Calculated properties

Crystal	Space group	System	Method	Result	expt.
w-BN	P63mc	-	PBE	electron effective mass 0.41 m_e	-
MnCo2C	Cmcm	-	r2SCAN	density 7.28 g/cm^3; cohesive energy (E<sub>coh</sub>) 4.85 eV atom⁻¹; total density of states (TDOS) at E<sub>F</sub> 0.43 per eV per atom	-
MoCoB	Pnma	compare: mixture	LDA	DFT-LDA bandgap E<sub>g</sub> 0.00 eV	-
KPdPb	P4/nmm	-	r2SCAN	atomic volume 30.9 A^3/atom	-
AcIr2	Fd-3m	-	PBE	calculated bandgap energy 0.00 eV	-
NaInSe<sub>2</sub>	R-3m	+2.4% (0001) biaxial strain	PBEsol	v<sub>t</sub> (polycrystal) 2.115 km s⁻¹; Θ<sub>D</sub> (elastic) 240.8 K	-
AgIn	P4/mmm	+0.5% biaxial strain in the (100) plane	PBE	lowest Γ-point phonon frequency excluding acoustic modes (imaginary reported as negative) 74.10 cm^-1	-
Y<sub>2</sub>MnO<sub>2</sub>I<sub>4</sub>	P-4m2	-	r2SCAN+rVV10	calculated smallest valence-to-conduction band separation at the same k-point 2.60 eV	-
rutile SnO2	P42/mnm	-	GLLB-SC	electron effective mass 0.25 m_e	electron mass = 0.3 m_e (density-of-states)
eitelite Na<sub>2</sub>Mg(CO<sub>3</sub>)<sub>2</sub>	-	-	r2SCAN	atomic volume 10.4 A^3/atom	volume = 10.54 Å³/atom (diffraction)
TaMo2Pt	P42/mmc	-	EAM (force field)	atomic volume 16.6 A^3/atom	-
dolomite-type MgCd(CO<sub>3</sub>)<sub>2</sub>	-	-	r2SCAN	shear elastic modulus 52 GPa; Young's modulus (Y) 134 GPa	-